Simulation summary

Ta₂RuN₃ (space group P6̄2m, No. 189); GGA-PBEsol (remark: without LO-TO splitting); top zone-centre optical mode 741 1/cm
rock-salt NaCl (space group Fm3̄m, No. 225); optB88-vdW (remark: without LO-TO splitting); top zone-centre optical mode 177 1/cm; vs experiment: NaCl (Fm-3m): highest zone-centre phonon 164 cm⁻¹ (film, far-infrared transmission)
GaYN2 (space group P-6m2); GGA-PBE (remark: without LO-TO splitting); top zone-centre optical mode 584 1/cm
SrGe₄ (space group I4/mmm, No. 139); MACE-MPA-0 (machine-learned potential) (remark: without LO-TO splitting); top zone-centre optical mode 168 1/cm
Na3LuF6 (space group P21/m); r²SCAN (remark: without LO-TO splitting); top zone-centre optical mode 460 1/cm
CaAuSb (space group P63/mmc); GGA-PBEsol (remark: without LO-TO splitting); top zone-centre optical mode 197 1/cm
ZrRuNb2N4 (space group P-6m2); GGA-PBEsol (remark: without LO-TO splitting); top zone-centre optical mode 648 1/cm
L12 LaPd₃; PET-OMAD-S (machine-learned potential) (remark: without LO-TO splitting); top zone-centre optical mode 220 1/cm
B2 LiMg (space group Pm-3m); GGA-PBEsol (remark: without LO-TO splitting); top zone-centre optical mode 326 1/cm
Na₄TeO₅ (space group P1̄, No. 2); r²SCAN (remark: without LO-TO splitting); top zone-centre optical mode 685 1/cm
cubic rhenium(VI) oxide, under 5 GPa; SevenNet-0 (machine-learned potential) (remark: without LO-TO splitting); top zone-centre optical mode 634 1/cm
TaVMoC2 (space group R3m); PET-OMat-S (machine-learned potential) (remark: without LO-TO splitting); top zone-centre optical mode 664 1/cm